First-principles data

Ni2Si(101)/SrHfO3(001) contact / r2SCAN+rVV10 with HSE06 band edges (remark: this method failed a lab check: a barrier's change between two metals on one substrate) / electron barrier height: 1.99 eV / hole barrier height: 3.76 eV
orthorhombic V16CrO41 (Pmm2, No. 25) / r2SCAN+U+rVV10 / hull distance: 62 meV per atom / ρ_calc: 3.56 g/cm3
C2H3CuN4S (P21/c), (001) surface, ending in half a plane of N over H / r2SCAN+rVV10 / theoretical E_gap at the surface: 2.25 eV
Ni13Al2 (P-1) / r²SCAN / V/N: 10.8 Å3/atom
orthorhombic CaTiS3 (calcium titanium sulfide) (Pnma, No. 62) / r2SCAN with spin–orbit coupling (remark: The undoped crystal's own electrons and holes change the coefficient by 10 μV/K or more up to 10¹⁸ per cm³ at 600 K and up to 10¹⁹ at 900 K, and the second set's often at heavier doping and lower temperature too. Those values, of which some even have their sign reversed, hang on the gap, and on giving electrons and holes the same relaxation time. r2SCAN usually makes a gap too narrow. HSE06 gives these bands a gap of 1.00 eV) / intrinsic Seebeck coefficient at room temperature with DOS scattering: 775 μV K⁻¹ / intrinsic Seebeck coefficient at 600 K with DOS scattering: 359 μV K⁻¹ / intrinsic Seebeck coefficient at 900 K with DOS scattering: 199 μV K⁻¹
cubic indium(III) oxide / vdW-DF3-opt2 / V/N: 13.3 Å3/atom; vs experimental value: volume 12.94 Å³/atom (diffraction)
ZnAl2Se4(100)/GaP(100) interface / r2SCAN+rVV10 / interface separation energy: 0.66 J/m^2 / shortest nearest-neighbour distance across the interface: 2.51 Å / dipole-induced potential shift at the interface: 0.23 eV
orthorhombic WUB4 (Cmmm, No. 65) / r²SCAN / V/N: 10.6 Å3/atom